Calculated properties

r²SCAN+rVV10 predicts that half-Heusler NdPdBi has an average phonon frequency of the Nd atoms of 117 1/cm, an average phonon frequency of the Pd atoms of 108 1/cm and an average phonon frequency of the Bi atoms of 92 1/cm.
DFT (r2SCAN) gives Y6Al3O [Cmc21] an elastic stiffness C44 of 25.4 GPa, an elastic stiffness C55 of 22.9 GPa and an elastic stiffness C66 of 34.7 GPa.
MACE-MPA-0 (machine-learned potential) gives α-magnesium sesquicarbide an E_f of 0.1 eV per atom. In the lab, it shows a formation enthalpy of 79.5 kJ/mol, or 0.1648 eV/atom (quoted from the NIST-JANAF tables).
r²SCAN+rVV10 gives PtGa2Te4 [I4/m, #87] (temperature: 300) a r2SCAN Boltzmann-transport lattice thermal conductivity κ_l along the best-conducting direction at 300 K of 7.45 W/mK, an isotopically pure average lattice thermal conductivity at 300 K (r2SCAN, BTE) of 7.21 W/mK, a four-phonon contribution to the total scattering rate of heat-carrying phonons at 300 K (BTE, r2SCAN) of 5.6 %, a phonon MFP at 50% of cumulative κ_L at 300 K from the Boltzmann transport equation with r2SCAN of 94.0 nm, an a-axis lattice thermal conductivity at 300 K (r2SCAN, phonon BTE) of 7.45 W/mK and a component of the lattice thermal conductivity tensor along b at 300 K (DFT-r2SCAN, BTE) of 7.45 W/mK.